DFT results

cubic BaIrP (space group #198), electrons as charge carriers
functional: HSE06 + SOC
thermopower S with 1e+18 carriers/cm³ at 300 K: 6 μV K⁻¹
thermopower S with 1e+19 carriers/cm³ at 300 K: 6 μV K⁻¹
thermopower S with 1e+20 carriers/cm³ at 300 K: 6 μV K⁻¹
thermopower S with 1e+21 carriers/cm³ at 300 K: 3 μV K⁻¹

MAB phase Mn2AlB2 (space group Cmmm)
functional: PBEsol+DMFT at 600 K with a fixed double counting, paramagnetic
E$_g$ (DMFT, paramagnetic): 0.0 eV
m*/m$_{band}$ (DMFT): 2.12
Sommerfeld constant per formula unit calculated within DMFT: 34.1 mJ/(mol K²)
maximum DMFT instantaneous local moment √⟨m_z²⟩: 2.04 μB
DMFT local moment m$_{loc}$ on long timescales: 0.80 μB
measured: band gap = 0 eV (metallic, no gap)

monoclinic BaAgScTe$_3$ (space group #11)
functional: r2SCAN+rVV10
average frequency weighted by the Ag partial VDOS: 83 cm⁻¹
average frequency weighted by the Ba partial VDOS: 81 cm⁻¹
average frequency weighted by the Sc partial VDOS: 173 cm⁻¹
average frequency weighted by the Te partial VDOS: 99 cm⁻¹

monoclinic CaAu$_2$BiSb (space group #11)
functional: r2SCAN+rVV10
product of resistivity and electron mean free path along the least favourable axis: 120 ×10⁻¹⁶ Ω m²

cubic NbPt$_3$ (space group #221), (001) biaxial strain, ε = +0.5%
functional: CHGNet 0.3.0 (machine-learned potential)
E$_{strain}$: 0.262 meV per atom
direction-averaged in-plane stress σ$_{ip}$ (positive for tension): 0.487 GPa

gamma′-Fe4N (space group Pm-3m), (110) surface
functional: DFT (r2SCAN)
E$_{surf}$: 2.13 J/m²

monoclinic FrHo$_5$S$_8$ (space group #12)
functional: r2SCAN+rVV10
closest Ho–S contact distance: 2.63 Å
closest Fr–S contact distance: 3.67 Å

cubic LaYAuGa (space group #216)
functional: DFT (r2SCAN)
imaginary part of the interband dielectric function at 0.5 eV: 86
imaginary part of the interband dielectric function at 0.75 eV: 46
imaginary part of the interband dielectric function at 1 eV: 26
imaginary part of the interband dielectric function at 1.25 eV: 27
imaginary part of the interband dielectric function at 1.5 eV: 24
imaginary part of the interband dielectric function at 2 eV: 17

cubic Y$_4$Ir$_7$Pb$_6$ (space group #229), lattice parameters set to Y$_4$Ir$_7$Ge$_6$ values
functional: r2SCAN+SOC
theoretical bandgap energy: 0.00 eV

orthorhombic NaCdSb (space group #62), hole carriers
functional: r2SCAN + SOC
remark: The undoped crystal's own electrons and holes change the coefficient by 10 μV/K or more up to 10¹⁸ per cm³ at 300 K, up to 10¹⁹ at 600 K and up to 10²⁰ at 900 K, and the second set's often at heavier doping and lower temperature too. Those values, of which some even have their sign reversed, hang on the gap, and on giving electrons and holes the same relaxation time. r2SCAN usually makes a gap too narrow. HSE06 gives these bands a gap of 0.43 eV
thermopower S with 1e+18 carriers/cm³ at 600 K: -128 μV K⁻¹
thermopower S with 1e+19 carriers/cm³ at 600 K: 234 μV K⁻¹
thermopower S with 1e+20 carriers/cm³ at 600 K: 166 μV K⁻¹
thermopower S with 1e+21 carriers/cm³ at 600 K: 51 μV K⁻¹

Tl4PuSe4 (space group C2/m)
functional: r2SCAN+rVV10
energy above the convex hull: 0.0 meV per atom
cohesive energy: 3.52 eV atom⁻¹
density: 8.45 g/cc
SOC-corrected formation energy: -0.819 eV atom⁻¹

rhombohedral PbBi$_2$Po$_2$S$_2$ (space group #166)
functional: r2SCAN+rVV10
closest Pb–S contact distance: 2.98 Å
closest Bi–S contact distance: 3.02 Å
closest Bi–Po contact distance: 3.10 Å

hexagonal Co$_3$GaSn$_2$ (space group #191)
functional: DFT (r2SCAN)
density: 8.22 g/cc
energy relative to the most stable decomposition products: 76 meV per atom
cohesive energy: 3.88 eV atom⁻¹
DOS(E$_F$): 0.37 per eV per atom

cubic ZnSe (110)/orthorhombic LaOS (111) stack
functional: r2SCAN+rVV10
ideal work of separation (W$_{sep}$): 0.41 J/m²
shortest film–substrate distance: 2.32 Å
dipole potential step across the interface: 0.76 eV

monoclinic ordered Rb$_{0.5}$Na$_{0.5}$PuI$_4$ (space group #10)
functional: r2SCAN+U
absolute value of the nuclear quadrupole coupling constant of sodium: 1.87 MHz
maximum sodium nuclear quadrupole resonance (NQR) frequency: 0.981 MHz

monoclinic ThTa$_2$O$_7$ (space group #12), electrons as charge carriers
functional: HSE06 + SOC
thermopower S with 1e+18 carriers/cm³ at 300 K: -563 μV K⁻¹
thermopower S with 1e+19 carriers/cm³ at 300 K: -365 μV K⁻¹
thermopower S with 1e+20 carriers/cm³ at 300 K: -171 μV K⁻¹
thermopower S with 1e+21 carriers/cm³ at 300 K: -26 μV K⁻¹